Computed values

Calculations on Li₃Sb (Fm3̄m) (uniaxial strain ∥ [110]: +0.8%) with PBEsol+D3 yield a mean atomic volume of 16.7 Å^3/atom. In experiments on unstrained Li3Sb (Fm-3m), the volume is 17.75 Å³/atom (diffraction).
With DFT-r2SCAN, we obtain for ScFe₂Si₂ (I4/mmm) a mean atomic volume of 14.4 Å^3/atom. Measurements on ScFe2Si2 (Pbcm) find a volume of 13.44 Å³/atom (diffraction).
Calculations on LiMn₂N₃ (P3₁12) with DFT-r2SCAN yield a mean atomic volume of 8.3 Å^3/atom.
With DFT-PBE, we obtain for PuSc₂B₂ (P6̄m2) a mean atomic volume of 15.7 Å^3/atom.
With r2SCAN+rVV10, we obtain for Hg2TaBr6 (P-1) a mean atomic volume of 30.0 Å^3/atom.
Calculations on MgZn₃O₄ (P1) (Cm ordering, 42% unlike pairs) with DFT-PBE yield a mean atomic volume of 12.3 Å^3/atom.
With r2SCAN+rVV10, we obtain for Li₂CaGe₂ (I4/mmm) a mean atomic volume of 19.8 Å^3/atom.
Calculations on Cr₂O₃F₃ (Fdd2) with r2SCAN+rVV10 yield a mean atomic volume of 11.9 Å^3/atom.
Calculations on K₃LiI₄ (Pm3̄m) with PET-OMAD-S (machine-learned potential) yield a mean atomic volume of 39.6 Å^3/atom.
With r2SCAN+D4, we obtain for Bi₄GeTe₇ (P3̄m1) a mean atomic volume of 33.9 Å^3/atom.
With r2SCAN+rVV10, we obtain for CsCuI4 (Cm) a mean atomic volume of 42.2 Å^3/atom.
With r2SCAN+U, we obtain for Na₂MnScO₃F (P4/nmm) a mean atomic volume of 11.4 Å^3/atom.
Calculations on TlSe-type TlInS₂ with r2SCAN+rVV10 yield a mean atomic volume of 25.3 Å^3/atom. As measured, TlInS2 (P63/mmc) has a volume of 23.63 Å³/atom (diffraction).
With DFT-r2SCAN, we obtain for NaLaMn₂Si₂ (P4mm) a mean atomic volume of 20.9 Å^3/atom.
With DFT-r2SCAN, we obtain for Cs₂Zr₂O₅ (C2/m) a mean atomic volume of 20.7 Å^3/atom.
Calculations on BaGa₄Sn (P3m1) with PET-OMat-S (machine-learned potential) yield a mean atomic volume of 25.3 Å^3/atom.